First-principles data

We ran r²SCAN on HfNi₉V₂ [P4/mmm, no. 123] and found that its DOS at the Fermi level (SOC included) is 0.78 per eV per atom and its SOC-corrected cohesive energy is 4.94 eV atom⁻¹.

When CaNaO₄V [Cmcm, no. 63] (T/K = 300) is calculated with r²SCAN, the ω at 50% κph accumulation is 73 1/cm and the ω at 90% κph accumulation is 243 1/cm.

We ran r2SCAN+SOC on Sc4Co3Pt [R-3m] and found that its spin part of the magnetisation is 0.12 T.

We ran r2SCAN+SOC on AlGaMgS₂SeTe [P1, no. 1] and found that its formation energy per atom is -1.03 eV atom⁻¹.

When Mg₂PdRh₂Sc₅ [P4/mbm, no. 127] is calculated with r²SCAN, the ε2^inter(3 eV) is 10 and the ε2^inter(5 eV) is 9.3.

We ran r²SCAN on AlAuBaGe₂ [I4mm, no. 107] and found that its DOS(EF) is 0.30 per eV per atom.

When SnV₈ [I4/mmm, no. 139] is calculated with r2SCAN with the coupling to phonons, the r2SCAN Sommerfeld coefficient is 47.06 mJ/(mol K²).

As measured, GaSe (P63mc) has a band gap of 3.5 eV (film, 1 layer, 77 K, scanning tunnelling spectroscopy). When Al substituting for Ga (site 2 of 4) in δ-GaSe [P63mc] (1 in 24) is calculated with DD-RSH-CAM, the calculated widest band gap in the vicinity of the Fermi level is 2.123 eV and the calculated gap between the highest occupied and lowest unoccupied levels is 2.123 eV.

We ran AMSET without the carriers' screening of phonons (r2SCAN's bands fitted to HSE06's, with spin-orbit coupling) on Ga₂Te₅ (digallium pentatelluride) [Cmc2₁, no. 36] (temperature: 600, bands: hse06, carriers: holes, doping: 19) and found that its POP share of the total hole scattering rate at 600 K (pure crystal) is 86 %, its polar optical phonon scattering rate of holes in the pure crystal at 600 K is 176.5 per ps and its Seebeck coefficient calculated with AMSET at 600 K and a hole concentration of 10¹⁹ cm⁻³ is 458 uV/K.

When C2H5N3NaO4PS [P-1] is calculated with r2SCAN+rVV10 and r2SCAN, the frequency ω of the strongest infrared-active mode is 3016 1/cm, the maximum IR mode intensity is 3042 km/mol, the summed IR intensity ΣI_IR is 17733 km/mol and the highest infrared-active longitudinal optical mode frequency is 3594 1/cm.

We ran r²SCAN on Ag₂BeS₄Sn [I4̄, no. 82] (remark: signs depend on the cell's orientation) and found that its ionic contribution to the Pockels coefficient r41 is -1.90 pm/V, its ionic contribution to the Pockels coefficient r63 is -1.52 pm/V, its ionic contribution to the Pockels coefficient r13 is -0.10 pm/V and its ionic contribution to the Pockels coefficient r51 is 0.25 pm/V.

We ran GAM on Cl₂HRb₃ [P3̄m1, no. 164] and found that its V/N is 33.9 Å³/atom.

When NiTi [P21/m] (+2.4% shear strain between [100] and [010]) is calculated with PBEsol (remark: doubtful: it relaxed to a cell whose proportions differ from the given one's by over 8%; without LO-TO splitting), the maximum zone-center phonon frequency (no LO-TO splitting) is 254 1/cm.

We ran r²SCAN on Y2ZrAg [P4/mmm] and found that its mean Bader charge on yttrium atoms is 1.22 e, its mean Bader charge on zirconium atoms is -1.03 e and its mean Bader charge on silver atoms is -1.41 e.

When Ge₂O₈TiZr [I4̄, no. 82] (under biaxial strain of +2.4% in the (001) plane) is calculated with mBJ (remark: doubtful), the conduction-band effective mass is 4.59 mₑ.

We ran r²SCAN on Ag₂CrO₄ (silver chromate) [Fd3̄m, no. 227] and found that its rms atomic displacement of silver per Cartesian direction at 298 K is 0.147 Å, its rms atomic displacement of chromium per Cartesian direction at 298 K is 0.123 Å and its rms atomic displacement of oxygen per Cartesian direction at 298 K is 0.150 Å.